Calculated properties

| crystal | symmetry | theory | result | experimental value |
|---|---|---|---|---|
| rhombohedral AsCsPo2 | R-3m | r2SCAN+rVV10 shifted to the HSE06 gap | refractive index at 589 nm (E ⊥ c) 4.72; refractive index for 589 nm light polarised parallel to the c-axis 5.14 | - |
| monoclinic BCrF5 | C2/c | r2SCAN+U shifted to the HSE06 gap | n(589 nm) for E ⊥ bc 1.36; refractive index nb at 589 nm 1.36; refractive index for 589 nm light polarised parallel to the c-axis 1.40 | - |
| monoclinic C14H16N2O6Zn | P2_1/c | r2SCAN+rVV10 shifted to the HSE06 gap | refractive index nb at 589 nm 1.63; refractive index n at 14° from [100] (λ = 589 nm) 1.74; refractive index at 589 nm at 49° to the c axis 1.83 | - |
| orthorhombic sodium nickel trifluoride | Cmcm | r2SCAN+U shifted to the HSE06 gap | refractive index at 589 nm for light polarized along a 1.50; refractive index nb at 589 nm 1.48; refractive index for 589 nm light polarised parallel to the c-axis 1.49 | NaNiF3 (Pnma): refractive index = 1.462 (at 589 nm) |
| wurtzite-stannite CZGeS | - | r2SCAN shifted to the HSE06 gap | refractive index at 589 nm for light polarized along a 2.76; refractive index nb at 589 nm 3.00; refractive index for 589 nm light polarised parallel to the c-axis 3.03 | Cu2ZnGeS4 (I-4): refractive index = 2.65 (at 886 nm, variable-angle spectroscopic ellipsometry); Cu2ZnGeS4 (phase not stated): refractive index = 2.65 (at 886 nm, at photon energy 1.4 eV) |
| tetragonal NpP4S12 | I4_1/a | r2SCAN shifted to the HSE06 gap | refractive index at 589 nm (E ⊥ c) 2.39; refractive index for 589 nm light polarised parallel to the c-axis 2.69 | - |
| rhombohedral InMg2S6U | R3 | r2SCAN shifted to the HSE06 gap | refractive index at 589 nm (E ⊥ c) 2.66; refractive index for 589 nm light polarised parallel to the c-axis 2.69 | - |
| PbGa2Cl2F6 | P-3m1 | r2SCAN shifted to the HSE06 gap + spin-orbit coupling | refractive index at 589 nm (E ⊥ c) 1.56; refractive index for 589 nm light polarised parallel to the c-axis 1.63 | - |
| monoclinic CeCr2CsO8 | C2/m | r2SCAN+U shifted to the HSE06 gap | 589 nm index of refraction with vibration direction approximately normal to (100) 1.81; refractive index at 589 nm at 5° to the c axis 1.89; refractive index nb at 589 nm 1.90 | - |
| trigonal CuFIK | P3m1 | r2SCAN+rVV10 shifted to the HSE06 gap | refractive index at 589 nm (E ⊥ c) 2.07; refractive index for 589 nm light polarised parallel to the c-axis 1.77 | - |
| CsK(OH)I | P21/m | r2SCAN+rVV10 shifted to the HSE06 gap | refractive index nb at 589 nm 1.71; refractive index at 589 nm at 42° to the c axis 1.72; refractive index n at 23° from [100] (λ = 589 nm) 1.72 | - |
| orthorhombic niobium oxide trifluoride | Immm | r2SCAN+rVV10 shifted to the HSE06 gap | refractive index at 589 nm for light polarized along a 2.36; refractive index nb at 589 nm 1.65; refractive index for 589 nm light polarised parallel to the c-axis 1.87 | - |